DFT results

According to MS1, Zr3HfCN3 (space group P4mm) has a volume of 12 A^3/atom. At the r2SCAN+rVV10 level, amorphous silicon sodium lithium oxide (Si₀.₆₂Na₀.₂Li₀.₁₈O₁.₄₃) (remark: a learned potential made the glass; this method failed its lab check; its conductivities tend to be low) shows an Allen-Feldman thermal conductivity at room temperature of 0.855 W/mK and a coefficient of thermal diffusivity at room temperature of 0.438 mm²/s. According to HSE06, CoCaSrN₂ (space group #12) has a calculated smallest direct gap of 1.82 eV. At the r2SCAN+rVV10 level, the Ag(111)/PtS₂ monolayer contact shows an ideal work of separation (unrelaxed) of 0.887 J m⁻², an interfacial spacing of 2.47 Å, a work function Φ of the contact of 4.35 eV and a vacuum-level shift ΔE_vac upon sheet adsorption of 0.660 eV. According to r2SCAN, NdCu2In (space group Fm-3m) has a volume of 19 A^3/atom. As measured, NdCu2In (Fm-3m) has a volume of 19.10 Å³/atom (diffraction). According to PBEsol, Mg₆NPAs₂ (space group #225) has a lowest optical phonon frequency at Γ (imaginary shown as negative) of -133.8 cm-1 and a linear birefringence (e-ray index minus o-ray index) of 0.000. According to r2SCAN, Ga₄PdRhY₂ (space group #38) has a width of the hyperbolic region of 0.00 eV and a mean interband ε″ (800–2500 nm) of 26. According to HSE06 + spin-orbit coupling, electrons in Sr₃CoC₃N₃ (space group #176) has a S (300 K, doping 1e+18 cm⁻³) of -476 μV/K, a S (300 K, doping 1e+19 cm⁻³) of -281 μV/K, a S (300 K, doping 1e+20 cm⁻³) of -110 μV/K and a S (300 K, doping 1e+21 cm⁻³) of -28 μV/K.